First-principles data

Formula & Symmetry & Case & Theory & Remark & Cell volume per atom [Å³ per atom] & experimental value \\
\hline
Ba2As2O7 & No. 62 & - & HSE & - & 18 & - \\
Y2CrPt3Si4 & No. 115 & - & r²SCAN & - & 17 & - \\
Th2Ta & I4/mcm & - & r²SCAN & - & 28 & - \\
Mn5Rh6Si & No. 71 & - & r²SCAN & - & 14 & - \\
PtGeTe & Pca21 & - & r²SCAN & - & 21 & - \\
Bi2O2.625S0.375 & No. 14 & random mixed crystal & r²SCAN & The cell didn't keep the structure that is given, since its atoms moved up to 1.0 Å from their sites, so its values are those of a distorted form & 18 & - \\
K3H2F & No. 71 & - & r2SCAN+D3(BJ) & - & 20 & - \\
In3Ga5N7Sb & No. 6 & - & GGA-PBEsol & - & 16 & - \\
tetradymite (Bi2Te2S) & No. 166 & -3% [11-20] uniaxial strain & r2SCAN+rVV10 & - & 31 & unstrained Bi2Te2S (R-3m): volume = 32.29 Å³/atom (diffraction) \\
Ti5Al2C2N & No. 166 & - & r²SCAN & - & 13 & - \\
SrCaS4 & P2/c & - & GGA-PBEsol & - & 24 & - \\
Ba2Cu3O4Br2 & No. 139 & - & r2SCAN+U & - & 21 & volume = 20.31 Å³/atom (diffraction) \\
Ta3In & No. 123 & +2.4% isotropic strain within the (100) plane & HISS+SOC & - & 19 & - \\
Ca2Ti2As2OCl2 & No. 139 & -0.75% isotropic strain within the (001) plane & PET-OMat-S (machine-learned potential) & - & 19 & - \\
LaMnZr2N4 & No. 63 & - & r²SCAN & - & 13 & - \\
AuGe7V16O48 & No. 1 & - & r2SCAN+U & - & 10 & - \\